2H-MoTe2 in P63/mmc, +1.2% shear strain between [11-20] and [0001] | HSE | calculated lowest direct bandgap 1.421 eV; vs measured: unstrained MoTe2 (P63/mmc): smallest direct gap = 1.06 eV (spectroscopic ellipsometry)
FeMoF5 in C2/c | HSE | electronic dielectric constant 2.45 | refractive index n 1.57 | linear birefringence 0.028 | sub-bandgap reflectance 0.049 | αel 7.87 Å³ per formula unit
Pt5AgAs in P4/mmm | r²SCAN | real part of the dielectric constant at a wavelength of 633 nm -15 | Im(ε) at 633 nm 24
Cd5(BO3)3Cl in #8 | r²SCAN | principal EFG component Vzz at the Cl site 4.62 ×10²¹ V/m² | η of the EFG at Cl 0.52 | magnitude of the Cl quadrupole coupling constant 9.13 MHz | highest Cl NQR frequency 4.76 MHz
Fr2EuCl4 in #139 | r2SCAN+rVV10 | energy above the convex hull 17 meV atom⁻¹ | ρ_calc 4.54 g/cm³ | energy of formation including the spin-orbit interaction -2.495 eV per atom
Hf2ON2 in #139 | r²SCAN | Frohlich constant for electrons 0.993 | polaron binding energy E_pol (electron) 93 meV | polaron mass for electrons 0.49 m₀ | average LO phonon energy 92 meV
NH4VO2(SO4)·3H2O in #4, electrons | HSE06 + spin-orbit coupling (remark: The electrons are so heavy that they may hop rather than move in bands, which the calculation assumes) | thermopower S with 1e+18 carriers/cm³ at 600 K -789 μV K⁻¹ | thermopower S with 1e+19 carriers/cm³ at 600 K -590 μV K⁻¹ | thermopower S with 1e+20 carriers/cm³ at 600 K -392 μV K⁻¹ | thermopower S with 1e+21 carriers/cm³ at 600 K -189 μV K⁻¹
YCuAl in #12, with the lattice vectors of YCuZn | r2SCAN+rVV10 | calculated electronic band gap 0.0 eV
olivine-type Ca2SnS4 | r2SCAN+rVV10 | bulk modulus K 44 GPa
Zr3HfTi2Ge2P in #38 | r²SCAN | average distance from Hf to its 12 nearest neighbors 2.960 Å
TiSnO4 in I-4m2 | r²SCAN | mass-specific isochoric heat capacity at 298 K 0.481 kJ/(kg K)
La2Ni4AlGe3 in #115 | r²SCAN | C_abs/V of a small sphere in water (400–700 nm) 20 μm²/μm³ | C_abs/V of a small sphere in water (700–1350 nm) 7.7 μm²/μm³